Q: What does PBEsol give for HfZrCN (space group P3m1)?
A: The bulk modulus B is 249 GPa.

Task: estimate the PBEsol result for NiAl (nickel monoaluminide) (space group R-3m).
Answer: bulk modulus B 173 GPa
Measurements on NiAl (Pm-3m) find a bulk modulus of 158 GPa.